Simulation summary

## ScZn4 (I4/mmm)
DFT-r2SCAN results
hull distance: 69 meV per atom
E_coh: 2.22 eV/atom
electronic density of states at the Fermi level N(E_F): 0.49 per eV per atom
unenhanced Sommerfeld coefficient γ: 5.75 mJ/(mol K²)
D_calc: 6.22 g/cc

## tetragonal LaY2Bi2 (P4/mbm, No. 127)
r2SCAN+rVV10 results
hull distance: 79 meV per atom
E_coh: 4.52 eV/atom
electronic density of states at the Fermi level N(E_F): 0.38 per eV per atom
unenhanced Sommerfeld coefficient γ: 4.45 mJ/(mol K²)
D_calc: 7.90 g/cc
E_form (SOC): -0.895 eV/atom

## Lu3Os4Si13 (Pm-3n)
r2SCAN, harmonic, at constant volume results
harmonic heat capacity C_V at 298 K (r2SCAN): 442 J/(mol K)

## monoclinic C2H10N2O12S4Zn3 (C2/c, No. 15)
r2SCAN+rVV10 results
lattice vibrational entropy at 50 K: 56 J/(mol K)
lattice vibrational entropy at 100 K: 162 J/(mol K)
lattice vibrational entropy at 200 K: 353 J/(mol K)
lattice vibrational entropy at 298 K: 505 J/(mol K)
lattice vibrational entropy at 600 K: 865 J/(mol K)
lattice vibrational entropy at 1000 K: 1195 J/(mol K)

## orthorhombic La3Mg2Ag (Cmmm, No. 65)
DFT-r2SCAN results
hull distance: 16 meV per atom
E_coh: 3.18 eV/atom
electronic density of states at the Fermi level N(E_F): 0.78 per eV per atom
unenhanced Sommerfeld coefficient γ: 10.98 mJ/(mol K²)
D_calc: 5.27 g/cc

## hexagonal Ce3(BO3)2Cl3 (P63/m, No. 176)
r2SCAN+U results
molar heat capacity at constant volume at 50 K: 67 J/(mol K)
molar heat capacity at constant volume at 100 K: 150 J/(mol K)
molar heat capacity at constant volume at 200 K: 224 J/(mol K)
molar heat capacity at constant volume at 298 K: 262 J/(mol K)
molar heat capacity at constant volume at 600 K: 312 J/(mol K)
molar heat capacity at constant volume at 1000 K: 333 J/(mol K)

## monoclinic Zr2IrSi (P21/m, No. 11)
DFT-r2SCAN results
hull distance: 67 meV per atom
E_coh: 6.74 eV/atom
electronic density of states at the Fermi level N(E_F): 0.85 per eV per atom
unenhanced Sommerfeld coefficient γ: 8.00 mJ/(mol K²)
D_calc: 8.92 g/cc
E_form (SOC): -0.950 eV/atom

## TiGeSe (P4/nmm), -0.5% uniaxial strain along [100]
PBEsol+DMFT results
Sommerfeld coefficient: 1.488 mJ/(mol K²)

## Ba2RhPd3Sb4 (P-4m2)
DFT-r2SCAN results
hull distance: 23 meV per atom
E_coh: 4.03 eV/atom
electronic density of states at the Fermi level N(E_F): 0.56 per eV per atom
unenhanced Sommerfeld coefficient γ: 13.1 mJ/(mol K²)
D_calc: 8.08 g/cc
E_form (SOC): -0.827 eV/atom

## Ho3GaS6 (Cmc21)
DFT-r2SCAN results
molar heat capacity at constant volume at 50 K: 63 J/(mol K)
molar heat capacity at constant volume at 100 K: 138 J/(mol K)
molar heat capacity at constant volume at 200 K: 207 J/(mol K)
molar heat capacity at constant volume at 298 K: 228 J/(mol K)
molar heat capacity at constant volume at 600 K: 244 J/(mol K)
molar heat capacity at constant volume at 1000 K: 247 J/(mol K)

## a-Sn0.63In0.29Ga0.08O1.81
r2SCAN+rVV10 results
remark: a learned potential made the glass
S_vib at T = 300 K: 2.42 k_B per atom
energy of zero-point motion: 67.0 meV per atom

## tetragonal MgHf2MnIr2Al2 (P-4m2, No. 115)
DFT-r2SCAN results
hull distance: 60 meV per atom
E_coh: 5.59 eV/atom
electronic density of states at the Fermi level N(E_F): 0.17 per eV per atom
unenhanced Sommerfeld coefficient γ: 3.20 mJ/(mol K²)
D_calc: 11.29 g/cc
E_form (SOC): -0.708 eV/atom

## monoclinic TiPtAg (P2/m, No. 10)
PBEsol+DMFT results
Sommerfeld coefficient: 15.084 mJ/(mol K²)

## monoclinic Ba2GeTe2S2 (P21/m, No. 11)
r2SCAN+rVV10 results
molar heat capacity at constant volume at 50 K: 80.5 J/(mol K)
molar heat capacity at constant volume at 100 K: 125.3 J/(mol K)
molar heat capacity at constant volume at 200 K: 156.1 J/(mol K)
molar heat capacity at constant volume at 298 K: 165.2 J/(mol K)
molar heat capacity at constant volume at 600 K: 172.2 J/(mol K)
molar heat capacity at constant volume at 1000 K: 173.6 J/(mol K)

## LiCrUSe4 (Imma)
DFT-r2SCAN results
hull distance: 32 meV per atom
E_coh: 4.23 eV/atom
electronic density of states at the Fermi level N(E_F): 0.03 per eV per atom
unenhanced Sommerfeld coefficient γ: 0.49 mJ/(mol K²)
D_calc: 5.86 g/cc
E_form (SOC): -1.280 eV/atom

## tetragonal SrPd2SiP (I4mm, No. 107)
DFT-r2SCAN results
hull distance: 63 meV per atom
E_coh: 4.48 eV/atom
electronic density of states at the Fermi level N(E_F): 0.41 per eV per atom
unenhanced Sommerfeld coefficient γ: 4.80 mJ/(mol K²)
D_calc: 6.65 g/cc

## LaCuW2O8 (P-1)
DFT-r2SCAN results
molar heat capacity at constant volume at 50 K: 52 J/(mol K)
molar heat capacity at constant volume at 100 K: 113 J/(mol K)
molar heat capacity at constant volume at 200 K: 188 J/(mol K)
molar heat capacity at constant volume at 298 K: 228 J/(mol K)
molar heat capacity at constant volume at 600 K: 275 J/(mol K)
molar heat capacity at constant volume at 1000 K: 290 J/(mol K)

## marcasite-type FeSe2, at a pressure of 4 GPa
PET-OMAD-S (machine-learned potential) results
lowest optical phonon frequency at Γ (imaginary shown as negative): 141.2 cm-1
mean coefficient of linear thermal expansion at T = 300 K: 8.908 10⁻⁶/K
Grüneisen parameter at 300 K: 1.576
heat capacity C_p at 300 K: 68.37 J/(mol K)
standard entropy at 298.15 K: 76.92 J/(mol K)
lab value: FeSe2 (Pnnm) at ambient pressure: heat capacity = 72.9 J/(mol K) (298.15 K, quoted from a thermodynamic data assessment), standard entropy = 86.82 J/(mol K) (298 K)

## orthorhombic TiAu5 (Cmmm, No. 65)
PBEsol+DMFT results
Sommerfeld coefficient: 19.638 mJ/(mol K²)

## orthorhombic ordered Hf0.5Zr0.25Ti0.25O2 (Imm2, No. 44)
DFT-PBEsol results
lowest optical phonon frequency at Γ (imaginary shown as negative): 50.45 cm-1
mean coefficient of linear thermal expansion at T = 300 K: 4.713 10⁻⁶/K
Grüneisen parameter at 300 K: 1.153
heat capacity C_p at 300 K: 57.96 J/(mol K)
standard entropy at 298.15 K: 58.71 J/(mol K)

## tetragonal SrIrPdGaSn (P4/nmm, No. 129)
DFT-r2SCAN results
hull distance: 56 meV per atom
E_coh: 4.48 eV/atom
electronic density of states at the Fermi level N(E_F): 0.45 per eV per atom
unenhanced Sommerfeld coefficient γ: 5.35 mJ/(mol K²)
D_calc: 9.11 g/cc
E_form (SOC): -0.640 eV/atom

## Au5Sn alloyed with Bi at 2 of 4 Sn positions
DFT-r2SCAN results
excess volume relative to the pure elements: -4.47 %
formation enthalpy ΔH_f: 0.0257 eV/atom
energy relative to the lowest-energy decomposition products: 0.058 eV/atom

## cubic Ti6InSn (Pm-3, No. 200)
DFT-PBEsol results
lowest optical phonon frequency at Γ (imaginary shown as negative): 96.42 cm-1
mean coefficient of linear thermal expansion at T = 300 K: 9.790 10⁻⁶/K
Grüneisen parameter at 300 K: 1.520
heat capacity C_p at 300 K: 198.00 J/(mol K)
standard entropy at 298.15 K: 258.00 J/(mol K)

## ZrTiCSe (R3m)
PBEsol+DMFT results
Sommerfeld coefficient: 1.304 mJ/(mol K²)